Computed values

CuAlTeS [Cc, monoclinic], temperature: 300 K by DFT-r2SCAN => lattice thermal conductivity 6.9 W/(m K), isotopically pure lattice thermal conductivity 6.9 W/(m K), lattice thermal conductivity in 100 nm grains 2.7 W/(m K), lattice thermal diffusivity 4.1 mm²/s, isochoric heat capacity 1.67 MJ/(m³ K), heat capacity weighted anharmonic linewidth percent of frequency 2.2
monoclinic zirconium(IV) oxide, Ta dopant on a Zr site paired with an O vacancy by DFT-HSE06 => metastable transition level above valence band (-1/-2) 5.17 eV, metastable transition level above valence band (-2/-3) 5.17 eV
KTa0.75Nb0.25O3/SrSnO3 on SrHfO3(001) by a dielectric-dependent hybrid + SOC (remark: this method failed a lab check: barrier for electrons) => electron barrier from the first layer into the second 0.230 eV
cesium tetrathiotungstate (Cs2WS4) [Pnma, orthorhombic] by r²SCAN and r²SCAN+rVV10 => electronic permittivity 3.79, ionic permittivity 2.48, refractive index 1.95, birefringence 0.036, reflectance below the gap 0.103, electronic polarisability 26.5 Å³ per formula unit
NbC (100)–ML Sb2Te3 interface by r²SCAN+rVV10 (remark: the sheet didn't stay whole) => unrelaxed work of separation 0.663 J/m², spacing 2.99 Å, work function of the contact 3.76 eV, change of vacuum level on adding the sheet 0.389 eV
BaTiOF4 [Pbcm], holes by r²SCAN + SOC => Seebeck coefficient at 600 K (doping 1e+18 per cm³) 750 μV/K, Seebeck coefficient at 600 K (doping 1e+19 per cm³) 551 μV/K, Seebeck coefficient at 600 K (doping 1e+20 per cm³) 352 μV/K, Seebeck coefficient at 600 K (doping 1e+21 per cm³) 150 μV/K
SrErInCl6 (strontium erbium indium chloride) [P-31c, trigonal] by r²SCAN+rVV10 (remark: 4f levels left out) => energy above hull 56 meV/atom, density 3.38 g/cm³
intermetallic Zr2IrGa2 [P4/mbm, tetragonal] by DFT-r2SCAN => states at the Fermi level per eV per atom of its element (Zr 4d) 0.79, states at the Fermi level per eV per atom of its element (Ir 5d) 0.54, states at the Fermi level per eV per atom of its element (Ga 4s) 0.018, states at the Fermi level per eV per atom of its element (Ga 4p) 0.16
intermetallic Ba4SrGa5Sn [P-6m2, hexagonal] by DFT-r2SCAN => shear modulus 24.6 GPa, Young's modulus 59.4 GPa, Poisson ratio 0.21, density 5.49 g/cm³, hydrostatic bulk modulus 34.1 GPa, universal anisotropy index 0.01
lithium permanganate (LiMnO4) [Cmcm, orthorhombic] by r²SCAN + SOC => valence spin splitting 0.00 meV, valence spin splitting coefficient α 0.00 eV Å, conduction spin splitting 0.00 meV, conduction spin splitting coefficient α 0.00 eV Å
alpha-iron tetraphosphide [P2_1/c, monoclinic] by r²SCAN+rVV10 => volume 14.3 Å³ per atom; vs measured: FeP4 (C2221): volume = 14.13 Å³/atom (diffraction)
intermetallic Hf3Au2Al4 [C2/m, monoclinic] by DFT-r2SCAN => formation energy -0.55 eV per atom
Al(111) on MoC(10−11) (tungsten carbide structure) by r²SCAN+rVV10 (remark: this method failed its lab check) => work of separation 3.14 J/m², work of adhesion (at most twice the metal's surface energy) 2.06 J/m², contact angle 0 degrees
amorphous Ge42As20S38 by DFT-r2SCAN (remark: a learned potential made the glass) => static dielectric constant 15.856
cubic AlAs (110)/orthorhombic InS (010) interface by r²SCAN+rVV10 => work of separation 1.26 J/m², shortest distance across 2.23 Å, interface dipole -1.12 eV
TlMnIBr2 [P2_1/m, monoclinic] by r²SCAN+U+rVV10 => nearest neighbours (Mn–Br) 2.47 Å, nearest neighbours (Mn–I) 2.70 Å, nearest neighbours (Tl–Br) 3.38 Å